Simulation summary

crystal; space group; method; result; experimental value
KBa₃Ca₁₂Nb₁₆O₄₈; Fm3̄; r2SCAN; "shear modulus 88 GPa; Young's modulus 227 GPa"; -
CaMg₂Cl₆·12H₂O; R3̄; r²SCAN+rVV10; volume 11.0 Å³ per atom; volume 11.41 Å³/atom (diffraction)
SiO₂ (100) [P4₁2₁2] deposited on antiferroelectric PbZrO₃ (100); -; r²SCAN+rVV10; shortest distance across 1.59 Å; -
CaY₄ intermetallic; I4/m; r2SCAN; magnetic moment 0.00 μB per atom; -
NaGe₂N₃; Cmc2₁; r2SCAN; "largest longitudinal e 0.57 C/m²; largest longitudinal d 2.6 pC/N; largest shear d 6.1 pC/N; size of hydrostatic d 0.3 pC/N; largest longitudinal g 30.9 mV m/N; largest thickness coupling k2 1.3 %"; -
rubidium copper gallium bromide RbCuGa₂Br₈; P3̄; r²SCAN+rVV10; "electrons per atom (filled shells, Ga 4p) 1.6; electrons per atom (filled shells, Br 4p) 5.4; band centre from the valence band top (filled shells, Br 4p) -3.19 eV"; -
triclinic CaSi₂O₅; -; r2SCAN; "mean on site force constant (Ca) 142 N/m; mean on site force constant (Si) 629 N/m; mean on site force constant (O) 338 N/m"; -
lithium niobium oxide Li₂Nb₄O₁₁; C2/c; HSE06; "computed least direct gap 4.37 eV; computed band gap with spin-orbit coupling 4.11 eV"; -